Measurements on O2 Si1 (C2221) find a volume of 15.08 Å³/atom (diffraction). At the r2SCAN level, orthorhombic O2 Si1 in C222<sub>1</sub> shows a cell volume per atom of 15 Å³ per atom.
At the r2SCAN level, tetragonal V1 Zn2 in I4/mmm shows a bare conduction-electron plasma energy E<sub>p</sub> of 4.36 eV, a lowest-energy plasmon of 15.15 eV, a solar energy absorption of an opaque layer of 43 %, a visible light transmittance of a 10 nm film of 15 % and an average interband dielectric loss factor ε″ over the 800–2500 nm band of 25.
According to HSE06, tetragonal Cu1 Ga1 Mg4 in I422 (-1.5% isotropic strain within the (100) plane) has an electronic density of states near the Fermi level (within about 0.2 eV) of 0.354 states/eV per atom and a mean biaxial stress (tension positive) of -0.315 GPa.
At the SevenNet-l3i5+D3(BJ) (machine-learned potential) level, InSnSe in R-3m (remark: without LO-TO splitting) shows a highest Γ-point phonon frequency of 211 cm⁻¹.
At the r²SCAN+rVV10 level, amorphous Ge31Se46S23 (remark: a learned potential made the glass; its conductivities tend to be high) shows a Cahill-Watson-Pohl minimum thermal conductivity at room temperature of 0.26 W/mK, a Cahill-Pohl minimum thermal conductivity at high temperature of 0.27 W/mK, a longitudinal sound speed c<sub>L</sub> of 2.23 km/s and a shear-wave velocity V<sub>S</sub> of 1.25 km/s.
At the r²SCAN+U and PBEsol+U level, orthorhombic Ni1 O4 Sn1 Zn1 in Imma shows a wavenumber of the most intense infrared band of 406 cm⁻¹, an intensity of the strongest IR band of 1278 km/mol, a total IR intensity of 3786 km/mol and a highest polar longitudinal optical phonon frequency of 667 cm⁻¹.
According to r2SCAN, orthorhombic Gd5 O12 Y3 in I2<sub>1</sub>2<sub>1</sub>2<sub>1</sub> has a magnetic moment per atom of 0.3 μ_B/atom.
At the r²SCAN+SOC level, Va<sub>Ti</sub><sup>0</sup> in tetragonal Pt1 Si2 Ti2 in P4/mbm (30-atom simulation cell) shows an electronic density of states near the Fermi level (within about 0.4 eV) of 0.526 states/eV per atom.
At the r²SCAN+rVV10 level, AgZnInSe3 in Cm shows a formation energy of -0.6 eV atom⁻¹.
According to HSE06, the tetragonal Cu2 O4 Sr1 (110) surface in I4<sub>1</sub>/a (terminated by half a layer of Sr over O, from the bulk band edges) has a surface electron affinity χ of 4.2 eV.
According to r2SCAN, monoclinic Ba5 K1 Nb8 O26 Tl1 in Cm has a mass per unit volume of 5.38 g/cm3, a ΔE vs. competing phases of 46 meV per atom and a cohesive energy per atom of 6.35 eV atom⁻¹.
At the r2SCAN level, trigonal Al1 La3 Mg2 in P-3m1 shows a formation energy of -0.2 eV atom⁻¹.
At the r²SCAN+rVV10 level, orthorhombic Sb5 Se1 in Imm2 shows a N_5s(E<sub>F</sub>) of Sb in states/(eV·Sb atom) of 0.051, a N_5p(E<sub>F</sub>) of Sb in states/(eV·Sb atom) of 0.46 and a N_4p(E<sub>F</sub>) of Se in states/(eV·Se atom) of 0.29.
At the r2SCAN level, Ba3RhSn3 in C2/m shows an avg. Bader charge (Ba) of 1.18 e, an avg. Bader charge (Rh) of -1.06 e and an avg. Bader charge (Sn) of -0.83 e.
At the r2SCAN level, paired Ba-on-Ta and Ta-on-Ba antisites in cubic Ba3 O12 Ta4 in Im-3m (charge: 0) (remark: ends as another defect, in which an exchanged atom lies far from the site that it was given) shows a formation energy of a close antisite pair of 6.88 eV.
According to r2SCAN, rhombohedral Ba1 O8 P2 Sr2 in R-3m (300 K) has a lattice heat conductivity of 1.8 W/mK, a κ<sub>lat</sub> without phonon-isotope scattering of 1.8 W/mK, a lattice thermal conductivity at a grain size of 100 nm of 1.6 W/mK, a thermal diffusivity due to phonons of 0.83 mm²/s, a volumetric heat capacity at constant volume of 2.20 MJ/(m³ K) and a specific-heat-weighted anharmonic phonon linewidth in percent of frequency of 3.6.
At the r2SCAN level, orthorhombic Ga2 Ir1 La5 in Pbam shows a density of states at the Fermi energy of 0.87 per eV per atom.
At the PBEsol level, Hf2ZnC in R-3m shows a c<sub>13</sub> of 69.41 GPa, a c<sub>33</sub> of 187.5 GPa, a c<sub>44</sub> of 70.74 GPa, a Hill-averaged Poisson ratio of 0.250, a v<sub>L</sub> (polycrystal) of 4.543 km/s and a v<sub>t</sub> (polycrystal) of 2.623 km/s.
According to HSE06, trigonal Br6 Li1 Pu1 Sr1 in P-31c has a calculated lowest direct bandgap of 3.46 eV.
At the r²SCAN+rVV10 level, Na2BaNpCl8 in P2/m shows a volume magnetization μ<sub>0M</sub> of 0.098 T.
As measured, SeO2 (P42/mbc) has a formation enthalpy of -225.35 kJ/mol (298 K). According to r²SCAN+rVV10, gamma-SeO<sub>2</sub> in Pmc2<sub>1</sub> has a formation energy of -0.7 eV atom⁻¹.
According to r²SCAN+U ΔSCF, scaled to measurement, trigonal Ca1 Mg2 N2 in P-3m1 has a predicted lowest Ce³⁺ 4f → 5d excitation energy of 1.92 eV.
According to r2SCAN, monoclinic F1 La1 Mo1 O4 in P2<sub>1</sub>/c has a slope of E<sub>g</sub> versus pressure of 5.9 meV/GPa, a calculated band gap volume deformation potential of -0.41 eV, a calculated dE_g^dir/d ln V of -0.67 eV and an incompressibility K of 70.0 GPa.
At the r2SCAN level, Mg on C's site next to N on C's site in C in Fd-3m shows a ΔE relative to the closest pair (lowest found, q = -1, d = 2.52 Å) of 3.03 eV, a ΔE relative to the closest pair (lowest found, q = -1, d = 2.95 Å) of 3.08 eV and a ΔE relative to the closest pair (lowest found, q = -1, d = 3.56 Å) of 3.35 eV.
At the r2SCAN level, tetragonal ordered Hf<sub>1.5</sub>Zr<sub>0.5</sub>Ru in P4/mmm shows a real part ε<sub>1</sub> of the complex permittivity for 633 nm light of 0.67 and an imaginary part of the dielectric constant at a wavelength of 633 nm of 25.
At the CHGNet 0.3.0 (machine-learned potential) level, cubic Ga1 Hf4 O8 in F-43m (-0.5% isotropic strain within the (001) plane) shows a cell volume per atom of 15 Å³ per atom.
At the r2SCAN level, SrScO(BO3) in Pnma shows a K<sub>0</sub> of 121 GPa.
According to r2SCAN, Li3SrCuN2 in I41md has an electron occupation of the 3d subshell per copper atom of 9.6, a centroid of the occupied Cu 3d PDOS (E<sub>VBM</sub> = 0) of -2.84 eV, an electron occupation of the 2p subshell per nitrogen atom of 4.8 and a centroid of the occupied N 2p PDOS (E<sub>VBM</sub> = 0) of -2.03 eV.
At the HSE06 level, Rb3LaBi2S6 in C2/m shows a calculated electronic band gap of 2.9 eV.
At the r2SCAN level, the (011) surface of Na3SbO4 in P2/c (ending in O over 2 Na) shows a half the trace of the surface stress tensor (tensile positive) of 0.3 N/m.
According to HSE06, Be2BCN in Pmmn has a calculated electronic band gap of 2.1 eV.
According to r2SCAN, ErPt2Si2 in I4/mmm has an avg. Bader charge (Er) of 1.74 e, an avg. Bader charge (Pt) of -1.38 e and an avg. Bader charge (Si) of 0.51 e.